Task: estimate the GGA-PBEsol result for monoclinic In₂GaAlP₄ (indium gallium aluminum phosphide) [#8] ((100) plane strained biaxially by -2.4%) (remark: doubtful).
Answer: εs 12.5

Q: What does r²SCAN give for monoclinic ordered Rb₁.₂₅Na₀.₇₅S [#6]?
A: The εs is 8.7.

Task: estimate the r²SCAN result for rhombohedral hafnium(IV) nitride [#166].
Answer: εs 62.1
When Hf3N4 (amorphous) is measured, the static permittivity is 30 (film, grown by atomic layer deposition).

Task: estimate the r²SCAN result for trigonal LuScCu₂O₄ (lutetium scandium copper oxide) [#164].
Answer: εs 12.2

Q: What does r2SCAN and r2SCAN+rVV10 give for orthorhombic KHg(CN)₂I [#63]?
A: The εs is 12.1.

Task: estimate the r2SCAN+U and HSE06 result for trigonal SrMnSeO₆ [#149].
Answer: εs 10.6

Q: What does r²SCAN give for rhombohedral Mg₃Nb₂O₈ (magnesium niobium oxide) [#166] (with the lattice vectors of Mg₃V₂O₈)?
A: The εs is 8.5.

Task: estimate the r²SCAN result for Mg2CdZnTe4 [Cm] (-0.75% uniaxial strain along [010]).
Answer: εs 8.8

Task: estimate the r²SCAN result for orthorhombic yttrium metaborate [#72].
Answer: εs 8.2

Q: What does r²SCAN give for orthorhombic La₂ScSbO₇ [#74]?
A: The εs is 19.8.

Task: estimate the r2SCAN+U and HSE06 result for Sr2CoSi2O7 [P-421m].
Answer: εs 8.3
When it is measured, the static permittivity is 8.9 (polycrystal, microwave measurement).

Q: What does r²SCAN give for monoclinic Cs₃KAu₂P₂ (cesium potassium gold phosphide) [#6] (with the lattice vectors of Cs₃KAg₂P₂) (remark: doubtful)?
A: The εs is 12.4.

Q: What does r2SCAN and r2SCAN+rVV10 give for BaSr2As2 [P-3m1]?
A: The εs is 14.3.

Q: What does r²SCAN give for NaHgBiBr3Cl3 [P1]?
A: The εs is 9.7.

Q: What does r²SCAN give for orthorhombic Sr₅NbN₅ (strontium niobium nitride) [#57]?
A: The εs is 16.8.

Task: estimate the r2SCAN and r2SCAN+rVV10 result for Ba3Hf2S7 [I4/mmm].
Answer: εs 36.5

Q: What does SG4 give for BaSrMgAs2 [Cmc21] (remark: doubtful)?
A: The εs is 16.8.

Task: estimate the r²SCAN result for Be3MgCd2Se6 [C2].
Answer: εs 8.9

Task: estimate the GGA-PBEsol result for rhombohedral CsAcTe₂ (cesium actinium telluride) [#166].
Answer: εs 12.1

Task: estimate the r²SCAN result for triclinic V₂W₂O₁₁ (vanadium tungsten oxide) [#2].
Answer: εs 53.4

Q: What does r²SCAN give for CsCl-type strontia?
A: The εs is 53.8.
Experimentally, SrO (Fm-3m) has a static permittivity of 13.

Task: estimate the GGA-PBEsol result for tetragonal Sr₄PbSe₅ (strontium lead selenide) [#87].
Answer: εs 21.9

Task: estimate the r2SCAN and r2SCAN+rVV10 result for orthorhombic BaAl₂Se₂S₂ [#66].
Answer: εs 7.8

Task: estimate the r2SCAN+U and HSE06 result for rhombohedral Ca₄MnF₁₀ (calcium manganese fluoride) [#166].
Answer: εs 8.7

Q: What does r2SCAN and r2SCAN+rVV10 give for Ba2SiSe3S [P21/m]?
A: The εs is 16.3.

Task: estimate the r²SCAN result for NaCaAlF6 [P321].
Answer: εs 5.8

Q: What does GGA-PBEsol give for monoclinic CaTl₂I₄ (calcium thallium iodide) [#12]?
A: The εs is 12.7.

Task: estimate the B3LYP result for orthorhombic barium tetratitanate [#59].
Answer: εs 51.4
As measured, BaTi4O9 (Pmmn) has a static permittivity of 40 (ceramic, approximate, microwave frequency).

Q: What does r2SCAN and HSE06 give for monoclinic Gd₂GeO₅ [#14]?
A: The εs is 14.4.

Task: estimate the HSE result for α-PbO2-type germania [#60].
Answer: εs 12.9
In experiments on GeO2 (P42/mnm), the static permittivity is 14.5 (single crystal, in the basal plane, infrared reflectance).

Task: estimate the r2SCAN and HSE06 result for monoclinic GdMoO₄F [#14].
Answer: εs 10.2

Q: What does r2SCAN and r2SCAN+rVV10 give for trigonal Bi₄SnSe₇ (bismuth tin selenide) [#164]?
A: The εs is 82.0.